Q: What does DFT (r2SCAN) give for La3Ni8Cu (R3m, no. 160)?
A: The interband ε2 (3 eV) is 16 and the interband ε2 (5 eV) is 9.6.

Q: What does hybrid DFT (HSE06) give for MgVO3 (Cmcm, no. 63) (-2% uniaxial strain along [001])?
A: The volume is 13.7 Å³ per atom.
As measured, unstrained MgVO3 (Cmmm) has a volume of 13.88 Å³/atom (diffraction).

Q: What does DFT (r2SCAN) give for Fe5Pt2PdNi2 (P4/mmm, no. 123)?
A: The net magnetic moment is 1.74 μB per atom.

Q: What does DFT (r2SCAN) give for the Zn–CdZnTe2 (110) interface?
A: The interface energy is 0.49 J/m².

Q: What does DFT (r2SCAN) give for NaAu3Ge (Pa-3, no. 205)?
A: The electrons per atom (filled shells, Au 5d) is 9.7, the band centre from the Fermi level (filled shells, Au 5d) is -4.51 eV, the electrons per atom (filled shells, Ge 4s) is 1.6, the band centre from the Fermi level (filled shells, Ge 4s) is -8.95 eV, the electrons per atom (filled shells, Ge 4p) is 3.2 and the band centre from the Fermi level (filled shells, Ge 4p) is -3.73 eV.

Task: estimate the DFT (r2SCAN) result for La2NiIr4As3 (P-4m2, no. 115).
Answer: mean Bader basin volume (La) 19.7 Å³, mean Bader basin volume (Ni) 12.1 Å³, mean Bader basin volume (Ir) 20.5 Å³ and mean Bader basin volume (As) 16.1 Å³

Task: estimate the DFT (r2SCAN) result for Zn5In2S8(213) surface (I-4m2, no. 119).
Answer: surface energy 0.63 J/m²

Q: What does r²SCAN+rVV10 with HSE06 band edges give for S on N's site in C10H8N6Se2Zn (Cmce) (site 8f at 0 0.1 0.86, in equilibrium with the phases into which the crystal would decompose)?
A: The formation energy with Fermi level at valence band top (charge 0) is 1.80 eV and the formation energy with Fermi level at valence band top (charge -1) is 4.12 eV.

Q: What does DFT (r2SCAN) give for Ca2OS (Pmmn)?
A: The lattice thermal conductivity along a at 300 K by the Boltzmann equation in r2SCAN is 6.40 W/(m K), the lattice thermal conductivity along b at 300 K by the Boltzmann equation in r2SCAN is 8.62 W/(m K), the lattice thermal conductivity along c at 300 K by the Boltzmann equation in r2SCAN is 5.29 W/(m K), the free path beyond which half of the heat is carried at 300 K by the Boltzmann equation in r2SCAN is 12.9 nm, the mean lattice thermal conductivity with one isotope of each element at 300 K by the Boltzmann equation in r2SCAN is 6.89 W/(m K) and the share of the heat-carrying phonons' scattering that is by four-phonon collisions at 300 K by the Boltzmann equation in r2SCAN is 13.4 %.

Task: estimate the r²SCAN+rVV10 result for Y2C3Te (C2/m, no. 12) (no spin).
Answer: formation energy -0.70 eV per atom

Task: estimate the r²SCAN+rVV10 with HSE06 band edges result for the InN (10-10) (P63mc)/SrTiO3 (100) (Pm-3m) heterojunction (remark: this method missed its lab check).
Answer: valence offset (film less substrate) 0.69 eV and conduction offset (film less substrate) -1.96 eV

Q: What does r²SCAN+rVV10 with HSE06 band edges give for interstitial sulfur in Ca2Sb2S5 (P21/c, no. 14) (in the growth that favours it most) (remark: further charges may be stable)?
A: The formation energy with Fermi level at valence band top (charge +2) is 0.12 eV, the formation energy with Fermi level at valence band top (charge +1) is 0.68 eV and the formation energy with Fermi level at valence band top (charge -2) is 3.18 eV.

Q: What does r²SCAN+U give for YNiNpO6 (P-31c)?
A: The nearest neighbours (Np–O) is 2.01 Å, the nearest neighbours (Ni–O) is 2.06 Å and the nearest neighbours (Y–O) is 2.28 Å.

Task: estimate the r²SCAN+rVV10 result for K2NpSnSe4 (P2/m, no. 10).
Answer: mean electron effective mass 6.60 electron masses

Task: estimate the DFT (LDA) result for Ni5SiAs (P4/mmm) (-1% uniaxial strain along [001]).
Answer: density of states within about 0.2 eV of the Fermi level 0.592 states/eV per atom

Q: What does DFT (r2SCAN) give for YPdGa (P-6m2)?
A: The field gradient Vzz (Y) is -3.26 ×10²¹ V/m², the field gradient's asymmetry (Y) is 0.00, the field gradient Vzz (Pd) is 13.4 ×10²¹ V/m², the field gradient's asymmetry (Pd) is 0.00, the quadrupole coupling size (Pd) is 214 MHz and the highest NQR line (Pd) is 64.2 MHz.